r²SCAN+rVV10 predicts that NaAgCdCl<sub>4</sub> [Imma] has a formation enthalpy of -1.40 eV per atom.
r²SCAN+rVV10 predicts that Cs<sub>2</sub>RbAg<sub>2</sub>GaS<sub>4</sub> [P2<sub>1</sub>/c] has a formation enthalpy of -0.97 eV per atom.
DFT (LDA) predicts that TaRh [Pnma] (remark: doubtful: it includes the strain energy of another functional's geometry) has a formation enthalpy of -0.43 eV per atom.
hybrid DFT (HSE06) gives Ru2Ge [P-62m] a formation enthalpy of -0.08 eV per atom.
DFT (LDA) gives Ti3Ta [Pmmn] (remark: doubtful: it includes the strain energy of another functional's geometry) a formation enthalpy of 0.10 eV per atom.
DFT (r2SCAN) predicts that RbBiZnO3 [P21/m] has a formation enthalpy of -1.45 eV per atom.
r²SCAN+rVV10 predicts that BaAmCl6 [R-3] has a formation enthalpy of -2.27 eV per atom.
DFT (r2SCAN) gives Mg<sub>2</sub>CdS<sub>3</sub> [C2/m] a formation enthalpy of -1.34 eV per atom.
DFT (r2SCAN) gives Cu<sub>3</sub>Nb<sub>2</sub>O<sub>8</sub> [P-1] a formation enthalpy of -1.82 eV per atom.
Measurements on TiO2 (P42/mnm) find a formation enthalpy of -943.9 kJ/mol (298 K, CODATA review of thermochemical data). vdW-DF-C09 gives rutile TiO2 [P42/mnm] a formation enthalpy of -3.38 eV per atom.
r²SCAN+rVV10 gives Ga2B2N3P [P3m1] a formation enthalpy of -0.49 eV per atom.
DFT (r2SCAN) gives MgPt<sub>6</sub>Al<sub>5</sub> [C2/m] a formation enthalpy of -1.00 eV per atom.
PET-OMat-S (machine-learned potential) predicts that Hf<sub>2</sub>Rh<sub>4</sub>NiPd [Cmmm] has a formation enthalpy of -0.71 eV per atom.
hybrid DFT (HSE06) gives pyrite-type rhodium diselenide [Pa-3] a formation enthalpy of -0.52 eV per atom.
DFT (LDA) gives HfIr<sub>2</sub>Cu [P4/mmm] a formation enthalpy of -0.59 eV per atom.
DFT (r2SCAN) gives NbCo<sub>2</sub>Rh [P4/mmm] a formation enthalpy of -0.20 eV per atom.
DFT (r2SCAN) predicts that Y3AuIn3 [C2/m] has a formation enthalpy of -0.69 eV per atom.
Experimentally, AgI (P63mc) has a formation enthalpy of -62 kJ/mol, or -0.32 eV per atom (at 298 K, from a thermochemical table). r²SCAN+rVV10 predicts that tetragonal silver(I) iodide (non-spin-polarized) has a formation enthalpy of -0.27 eV per atom.
r²SCAN+rVV10 predicts that C<sub>12</sub>H<sub>8</sub>IN<sub>3</sub> [P-1] has a formation enthalpy of 0.20 eV per atom.
DFT (PBEsol) predicts that AuGa<sub>4</sub>AlSb<sub>6</sub> [P3m1] has a formation enthalpy of -0.06 eV per atom.
rev-vdW-DF2 gives NbNO<sub>2</sub>F<sub>6</sub> [C2/m] a formation enthalpy of -2.18 eV per atom.
DFT (PBEsol) gives Mo3Ir [Pm-3n] a formation enthalpy of -0.10 eV per atom.
DFT (r2SCAN) predicts that VNi<sub>27</sub>Si<sub>26</sub> [Pm-3m] has a formation enthalpy of -0.26 eV per atom.
DFT (r2SCAN) predicts that Ti<sub>6</sub>VIn [R-3m] has a formation enthalpy of -0.10 eV per atom.